First-principles data

| crystal | symmetry | case | method | remark | result | experimental value |
|---|---|---|---|---|---|---|
| cubic Au2S (gold(I) sulfide) | Pn-3m | under 2 GPa pressure | DFT-r2SCAN | - | a 5.235 Å; density 9.864 g/cm³; mean NN distance 2.267 Å; d_min(S–first shell) 2.267 Å; maximum first-shell bond length around sulfur 2.267 Å; ΔV/V0 -2.338 % | Au2S (Pn-3m) at ambient pressure: a = 5.021 Å (diffraction); Au2S (cubic, Pn-3m) at ambient pressure: density = 11 g/cm³ (298 K) |
| trigonal Al3AsSb2 | P3m1 | - | PET-OMAD-S (machine-learned potential) | - | V/N 27.0 Å3/atom | - |
| WSi | Pm-3m | - | revPBE | - | density of states within about 0.2 eV of the Fermi energy 1.116 states/eV per atom; avg. Fermi velocity vF 4.546 10⁵ m/s | - |
| orthorhombic MnAl5(PO4)6 | F222 | - | DFT-r2SCAN | - | theoretical bandgap 1.94 eV | - |
| tetragonal NaCoN | P4_2/mmc | - | r2SCAN linear response | - | spin-wave bandwidth (linear response) 273 meV; Curie-Weiss temperature from linear response -546 K; spin-wave velocity vsw from linear-response theory 104.3 km/s; mean-field T_N from linear-response exchange constants 1039 K | - |
| Zn3CdS4 | P-43m | - | DFT-PBEsol | - | V/N 20.5 Å3/atom | - |
| rhombohedral MnMo2O7 | R-3m | - | r2SCAN+U | the magnetic order is undecided | maximum atomic magnetic moment μ_max 4.21 μB; saturation magnetic polarisation Js 0.27 T; lowest energy among non-FM spin configurations, referenced to FM 0.0 meV per magnetic atom | - |
| rhombohedral ZnBi2Se4 | R-3m | ultrathin sheet, 2-layer | PBE+D3(BJ) | - | energy of cleavage 0.41 J/m2 | - |
| monoclinic SnSiO4 | C2 | - | SevenNet-l3i5 (machine-learned potential) | - | E_f -2.02 eV/atom | - |
| MnTaN2 | Cmcm | - | DFT-r2SCAN | - | maximum atomic magnetic moment μ_max 3.35 μB; saturation magnetic polarisation Js 0.00 T; absolute value of the spin polarization at EF 0.0 %; lowest energy among non-FM spin configurations, referenced to FM -6 meV per magnetic atom | - |
| cubic LiPb2ReO6 | Fm-3m | - | HSE06@PBE | - | theoretical bandgap 2.46 eV | - |
| rhombohedral MnBO3 | R-3 | double counting: following, kelvin: 600 | PBEsol+DMFT at 600 K | - | proportion of states on the magnetic ions at the poorer edge of the DMFT band gap, defined as 0 if the gap is absent or set by a broad band 32 % | - |
| cubic Ti2ReNi | Fm-3m | - | DFT-r2SCAN | - | density 9.94 g/cm³; energy above the convex hull of competing phases 18 meV/atom; cohesive energy per atom 5.84 eV/atom; density of states at the Fermi energy 0.67 per eV per atom | - |
| orthorhombic B3PAsSb | Imm2 | - | PET-OMAD-S (machine-learned potential) | - | E_f 0.04 eV/atom | - |
| rhombohedral In2Al3P4As | R3m | (11-20) surface plane, 8.0 Å thick layer | DFT-r2SCAN | doubtful: it includes the strain energy of another functional's geometry | surface energy per unit area 0.81 J/m2 | - |
| rhombohedral LiBe2(BO3)F2 | R32 | - | DFT-r2SCAN | - | magnetization M 0.00 μ_B/atom | - |